## orthorhombic Ba3La2Cr2Ti3O15 (Cmmm)
r2SCAN+U results
stiffness coefficient c11: 341 GPa
stiffness coefficient c12: 103 GPa
stiffness coefficient c13: 109 GPa
stiffness coefficient c22: 351 GPa
stiffness coefficient c23: 111 GPa
stiffness coefficient c33: 336 GPa

## rock-salt NaBr (Fm-3m)
GGA-PBEsol results
calculated direct band gap: 4.05 eV
experiment: band gap 7.1 eV

## monoclinic C2H10Br2N4OS2 (P2/c)
r2SCAN+rVV10 results
minimum H–O interatomic distance: 0.98 angstrom
minimum H–N interatomic distance: 1.02 angstrom
minimum C–N interatomic distance: 1.31 angstrom
minimum C–S interatomic distance: 1.78 angstrom
minimum H–Br interatomic distance: 2.27 angstrom

## tetragonal Sr4Bi2O (I4mm)
r2SCAN and r2SCAN+rVV10 results
total (electronic + ionic) dielectric constant: 22.6

## WMoRuCo5 (C2), -0.8% uniaxial strain along [010]
HSE06 results
mean atomic volume: 11.5 Å^3/atom

## orthorhombic Ti5As3 (Pnma)
GGA-PBEsol results
superconducting gap Δ: 0.49 meV
relative variation of the superconducting energy gap Δ: 28 %
London penetration length: 160 nm
superconducting coherence length: 39 nm
renormalized Sommerfeld coefficient γ_0(1 + λ_ep): 22 mJ/(K² mol of formula units)
density of states at the Fermi level for both spins: 0.72 per eV per atom

## monoclinic SrCaCe2As4 (P2/m)
r2SCAN+rVV10 results
Bader partial charge averaged over Sr sites: 1.41 e
Bader partial charge averaged over Ca sites: 1.45 e
Bader partial charge averaged over Ce sites: 1.66 e
Bader partial charge averaged over As sites: -1.55 e

## L10 VIr, (100)-plane biaxial strain: -0.5%
MACE-MPA-0 (machine-learned potential) results
softest optical mode frequency at q = 0 (negative if unstable): 108.5 1/cm